Calculated properties

formula; space group; method; result; experiment
Y3RhAl3Sn2; P-62m; r2SCAN; "zz component of the Y electric-field-gradient tensor in its principal axis system 2.39 ×10²¹ V/m²; EFG asymmetry parameter η at the Y site 0.12; zz component of the Rh electric-field-gradient tensor in its principal axis system 2.30 ×10²¹ V/m²; EFG asymmetry parameter η at the Rh site 0.00; zz component of the Al electric-field-gradient tensor in its principal axis system -2.77 ×10²¹ V/m²; EFG asymmetry parameter η at the Al site 0.09"; -
NbRh₂Zn; Pmmn, #59; r2SCAN; "zz component of the Nb electric-field-gradient tensor in its principal axis system 1.50 ×10²¹ V/m²; EFG asymmetry parameter η at the Nb site 0.88; absolute value of the nuclear quadrupole coupling constant of niobium 11.6 MHz; maximum niobium nuclear quadrupole resonance (NQR) frequency 1.80 MHz; zz component of the Rh electric-field-gradient tensor in its principal axis system 2.70 ×10²¹ V/m²; EFG asymmetry parameter η at the Rh site 0.80"; -
C₂₀H₁₂CuN₂O₄; C2/c, #15; r2SCAN+rVV10; "zz component of the N electric-field-gradient tensor in its principal axis system -5.56 ×10²¹ V/m²; EFG asymmetry parameter η at the N site 0.02; absolute value of the nuclear quadrupole coupling constant of nitrogen 2.75 MHz; maximum nitrogen nuclear quadrupole resonance (NQR) frequency 2.08 MHz; zz component of the Cu electric-field-gradient tensor in its principal axis system -4.75 ×10²¹ V/m²; EFG asymmetry parameter η at the Cu site 0.23"; -
BeO; I4/m, #87; r2SCAN; "zz component of the Be electric-field-gradient tensor in its principal axis system -0.25 ×10²¹ V/m²; EFG asymmetry parameter η at the Be site 0.99; absolute value of the nuclear quadrupole coupling constant of beryllium 0.316 MHz; maximum beryllium nuclear quadrupole resonance (NQR) frequency 0.182 MHz; zz component of the O electric-field-gradient tensor in its principal axis system -1.91 ×10²¹ V/m²; EFG asymmetry parameter η at the O site 0.77"; BeO (P63mc): quadrupole coupling = 0.0394 MHz (for Be, for ⁹Be, by nuclear magnetic resonance, on a single crystal)
Cs₃RbK₄I₈; R3̄m, #166; r2SCAN+rVV10; "zz component of the Cs electric-field-gradient tensor in its principal axis system -2.49 ×10²¹ V/m²; EFG asymmetry parameter η at the Cs site 0.45; absolute value of the nuclear quadrupole coupling constant of cesium 0.206 MHz; maximum cesium nuclear quadrupole resonance (NQR) frequency 0.043 MHz; zz component of the Rb electric-field-gradient tensor in its principal axis system -1.33 ×10²¹ V/m²; EFG asymmetry parameter η at the Rb site 0.00"; -
YPd₄Au₃O₁₂; Im3̄, #204; r2SCAN; "zz component of the Y electric-field-gradient tensor in its principal axis system 0.00 ×10²¹ V/m²; zz component of the O electric-field-gradient tensor in its principal axis system -14.9 ×10²¹ V/m²; EFG asymmetry parameter η at the O site 0.11; absolute value of the nuclear quadrupole coupling constant of oxygen 9.20 MHz; maximum oxygen nuclear quadrupole resonance (NQR) frequency 2.75 MHz"; -
Mg₈Ir₂Bi; Cm, #8; r2SCAN; "zz component of the Bi electric-field-gradient tensor in its principal axis system 9.60 ×10²¹ V/m²; absolute value of the nuclear quadrupole coupling constant of bismuth 97.9 MHz; maximum bismuth nuclear quadrupole resonance (NQR) frequency 16.3 MHz"; -
Sr3Cu2RhO9; P-3m1; r2SCAN; "zz component of the Cu electric-field-gradient tensor in its principal axis system -1.16 ×10²¹ V/m²; EFG asymmetry parameter η at the Cu site 0.00; absolute value of the nuclear quadrupole coupling constant of copper 6.15 MHz; maximum copper nuclear quadrupole resonance (NQR) frequency 3.08 MHz; zz component of the Rh electric-field-gradient tensor in its principal axis system -0.137 ×10²¹ V/m²; EFG asymmetry parameter η at the Rh site 0.00"; -
HfCuSi; I4/mmm, #139; r2SCAN; "zz component of the Hf electric-field-gradient tensor in its principal axis system -0.62 ×10²¹ V/m²; EFG asymmetry parameter η at the Hf site 0.00; absolute value of the nuclear quadrupole coupling constant of hafnium 50.5 MHz; maximum hafnium nuclear quadrupole resonance (NQR) frequency 10.8 MHz; zz component of the Cu electric-field-gradient tensor in its principal axis system 1.61 ×10²¹ V/m²; EFG asymmetry parameter η at the Cu site 0.66"; -
CsRb3Na2I6; C2/m; r2SCAN+rVV10; "zz component of the Cs electric-field-gradient tensor in its principal axis system -5.02 ×10²¹ V/m²; EFG asymmetry parameter η at the Cs site 0.52; absolute value of the nuclear quadrupole coupling constant of cesium 0.416 MHz; maximum cesium nuclear quadrupole resonance (NQR) frequency 0.087 MHz; zz component of the Na electric-field-gradient tensor in its principal axis system -0.20 ×10²¹ V/m²; EFG asymmetry parameter η at the Na site 0.77"; -
Zn2Sn2As3P; C2; r2SCAN+rVV10; "zz component of the P electric-field-gradient tensor in its principal axis system -6.24 ×10²¹ V/m²; EFG asymmetry parameter η at the P site 0.71"; -
Mn₂V₂O₇; P2₁/c, #14; r2SCAN+U; "zz component of the Mn electric-field-gradient tensor in its principal axis system 3.49 ×10²¹ V/m²; EFG asymmetry parameter η at the Mn site 0.47; absolute value of the nuclear quadrupole coupling constant of manganese 27.9 MHz; maximum manganese nuclear quadrupole resonance (NQR) frequency 8.05 MHz; zz component of the V electric-field-gradient tensor in its principal axis system 5.26 ×10²¹ V/m²; EFG asymmetry parameter η at the V site 0.62"; -
EuAu₂Ge₂; I4/mmm, #139; r2SCAN; "zz component of the Eu electric-field-gradient tensor in its principal axis system -1.04 ×10²¹ V/m²; absolute value of the nuclear quadrupole coupling constant of europium 22.7 MHz; maximum europium nuclear quadrupole resonance (NQR) frequency 6.76 MHz; zz component of the Ge electric-field-gradient tensor in its principal axis system 3.41 ×10²¹ V/m²; EFG asymmetry parameter η at the Ge site 0.01"; -
ZrNb₃C₄; Cmmm, #65; r2SCAN; "zz component of the Zr electric-field-gradient tensor in its principal axis system -0.77 ×10²¹ V/m²; EFG asymmetry parameter η at the Zr site 0.09; absolute value of the nuclear quadrupole coupling constant of zirconium 3.29 MHz; maximum zirconium nuclear quadrupole resonance (NQR) frequency 0.987 MHz"; -
Fe₂P₅O₁₆; P2/c, #13; r2SCAN+U; "zz component of the Fe electric-field-gradient tensor in its principal axis system 1.24 ×10²¹ V/m²; EFG asymmetry parameter η at the Fe site 0.62"; -
Na₂Cu₂MnTe₄; C2/m, #12; r2SCAN; "zz component of the Na electric-field-gradient tensor in its principal axis system 0.25 ×10²¹ V/m²; EFG asymmetry parameter η at the Na site 0.71; absolute value of the nuclear quadrupole coupling constant of sodium 0.618 MHz; maximum sodium nuclear quadrupole resonance (NQR) frequency 0.334 MHz; zz component of the Cu electric-field-gradient tensor in its principal axis system 1.83 ×10²¹ V/m²; EFG asymmetry parameter η at the Cu site 0.82"; -
Y₃Ni₃Ga; Cmcm, #63; r2SCAN; "zz component of the Ga electric-field-gradient tensor in its principal axis system 5.26 ×10²¹ V/m²; EFG asymmetry parameter η at the Ga site 0.78; absolute value of the nuclear quadrupole coupling constant of gallium 21.7 MHz; maximum gallium nuclear quadrupole resonance (NQR) frequency 11.9 MHz"; -
Cu₆FeSnS₈; F4̄3m, #216; r2SCAN; "zz component of the Cu electric-field-gradient tensor in its principal axis system -0.84 ×10²¹ V/m²; EFG asymmetry parameter η at the Cu site 0.22; absolute value of the nuclear quadrupole coupling constant of copper 4.46 MHz; maximum copper nuclear quadrupole resonance (NQR) frequency 2.25 MHz; zz component of the Fe electric-field-gradient tensor in its principal axis system 0.00 ×10²¹ V/m²; zz component of the Sn electric-field-gradient tensor in its principal axis system 0.00 ×10²¹ V/m²"; -
Sr₆Zn₅Ga; Cmmm, #65; r2SCAN; "zz component of the Ga electric-field-gradient tensor in its principal axis system -0.84 ×10²¹ V/m²; EFG asymmetry parameter η at the Ga site 0.22; absolute value of the nuclear quadrupole coupling constant of gallium 3.47 MHz; maximum gallium nuclear quadrupole resonance (NQR) frequency 1.75 MHz"; -
MgAg₇Al₄; P3̄m1, #164; r2SCAN; "zz component of the Mg electric-field-gradient tensor in its principal axis system -0.32 ×10²¹ V/m²; EFG asymmetry parameter η at the Mg site 0.00; absolute value of the nuclear quadrupole coupling constant of magnesium 1.54 MHz; maximum magnesium nuclear quadrupole resonance (NQR) frequency 0.462 MHz"; -
CaCoOsO₆; P312, #149; r2SCAN+U; "zz component of the Ca electric-field-gradient tensor in its principal axis system -0.36 ×10²¹ V/m²; EFG asymmetry parameter η at the Ca site 0.03; absolute value of the nuclear quadrupole coupling constant of calcium 0.354 MHz; maximum calcium nuclear quadrupole resonance (NQR) frequency 0.076 MHz; zz component of the Co electric-field-gradient tensor in its principal axis system 1.14 ×10²¹ V/m²"; -
K₄PaTa₃O₁₂; Im3̄m, #229; r2SCAN; "zz component of the K electric-field-gradient tensor in its principal axis system 1.38 ×10²¹ V/m²; EFG asymmetry parameter η at the K site 0.00; absolute value of the nuclear quadrupole coupling constant of potassium 2.01 MHz; maximum potassium nuclear quadrupole resonance (NQR) frequency 1.00 MHz; zz component of the Pa electric-field-gradient tensor in its principal axis system 0.00 ×10²¹ V/m²; zz component of the Ta electric-field-gradient tensor in its principal axis system -26.3 ×10²¹ V/m²"; -
Ba2InGaS5; Cmc21; r2SCAN+rVV10; "zz component of the In electric-field-gradient tensor in its principal axis system 4.44 ×10²¹ V/m²; EFG asymmetry parameter η at the In site 0.31; absolute value of the nuclear quadrupole coupling constant of indium 82.9 MHz; maximum indium nuclear quadrupole resonance (NQR) frequency 13.7 MHz; zz component of the Ga electric-field-gradient tensor in its principal axis system -4.53 ×10²¹ V/m²; EFG asymmetry parameter η at the Ga site 0.50"; -
Ac₂ScCrO₆; P2₁/c, #14; r2SCAN+U; "zz component of the Sc electric-field-gradient tensor in its principal axis system -0.50 ×10²¹ V/m²; EFG asymmetry parameter η at the Sc site 0.74; absolute value of the nuclear quadrupole coupling constant of scandium 2.67 MHz; maximum scandium nuclear quadrupole resonance (NQR) frequency 0.538 MHz; zz component of the Cr electric-field-gradient tensor in its principal axis system -0.25 ×10²¹ V/m²; EFG asymmetry parameter η at the Cr site 0.11"; -
CsSrMn₂Br₈; P3̄, #147; r2SCAN+U+rVV10; "zz component of the Cs electric-field-gradient tensor in its principal axis system 0.77 ×10²¹ V/m²; EFG asymmetry parameter η at the Cs site 0.00; absolute value of the nuclear quadrupole coupling constant of cesium 0.064 MHz; maximum cesium nuclear quadrupole resonance (NQR) frequency 0.014 MHz; zz component of the Sr electric-field-gradient tensor in its principal axis system -2.32 ×10²¹ V/m²; EFG asymmetry parameter η at the Sr site 0.00"; -
CoPdSe₄; P2₁/c, #14; r2SCAN; "zz component of the Co electric-field-gradient tensor in its principal axis system -1.29 ×10²¹ V/m²; EFG asymmetry parameter η at the Co site 0.91; absolute value of the nuclear quadrupole coupling constant of cobalt 13.1 MHz; maximum cobalt nuclear quadrupole resonance (NQR) frequency 2.56 MHz"; -
LaZn2Sn2; Cmcm; r2SCAN; "zz component of the La electric-field-gradient tensor in its principal axis system 2.09 ×10²¹ V/m²; EFG asymmetry parameter η at the La site 0.07; absolute value of the nuclear quadrupole coupling constant of lanthanum 10.4 MHz; maximum lanthanum nuclear quadrupole resonance (NQR) frequency 2.23 MHz"; -
La₂MgRh₃Si₄; P4̄m2, #115; r2SCAN; "zz component of the La electric-field-gradient tensor in its principal axis system 6.57 ×10²¹ V/m²; EFG asymmetry parameter η at the La site 0.48; absolute value of the nuclear quadrupole coupling constant of lanthanum 32.7 MHz; maximum lanthanum nuclear quadrupole resonance (NQR) frequency 6.84 MHz; zz component of the Mg electric-field-gradient tensor in its principal axis system 0.10 ×10²¹ V/m²; EFG asymmetry parameter η at the Mg site 0.00"; -
Na₃PuTi₂Te₆; C2/m, #12; r2SCAN+rVV10; "zz component of the Ti electric-field-gradient tensor in its principal axis system 5.57 ×10²¹ V/m²; EFG asymmetry parameter η at the Ti site 0.14; absolute value of the nuclear quadrupole coupling constant of titanium 33.2 MHz; maximum titanium nuclear quadrupole resonance (NQR) frequency 7.11 MHz"; -
Ag₃PO₄; P4̄3n, #218; r2SCAN; "zz component of the Ag electric-field-gradient tensor in its principal axis system 14.2 ×10²¹ V/m²; EFG asymmetry parameter η at the Ag site 0.00; zz component of the P electric-field-gradient tensor in its principal axis system 0.00 ×10²¹ V/m²; zz component of the O electric-field-gradient tensor in its principal axis system 8.07 ×10²¹ V/m²; EFG asymmetry parameter η at the O site 0.00; absolute value of the nuclear quadrupole coupling constant of oxygen 4.99 MHz"; -
FrHgF₄; C2/c, #15; r2SCAN; "zz component of the Fr electric-field-gradient tensor in its principal axis system -6.02 ×10²¹ V/m²; EFG asymmetry parameter η at the Fr site 0.01"; -
Ba(O₂)₃; C2/c, #15; r2SCAN; "zz component of the Ba electric-field-gradient tensor in its principal axis system -10.6 ×10²¹ V/m²; EFG asymmetry parameter η at the Ba site 0.49; absolute value of the nuclear quadrupole coupling constant of barium 60.4 MHz; maximum barium nuclear quadrupole resonance (NQR) frequency 31.4 MHz"; -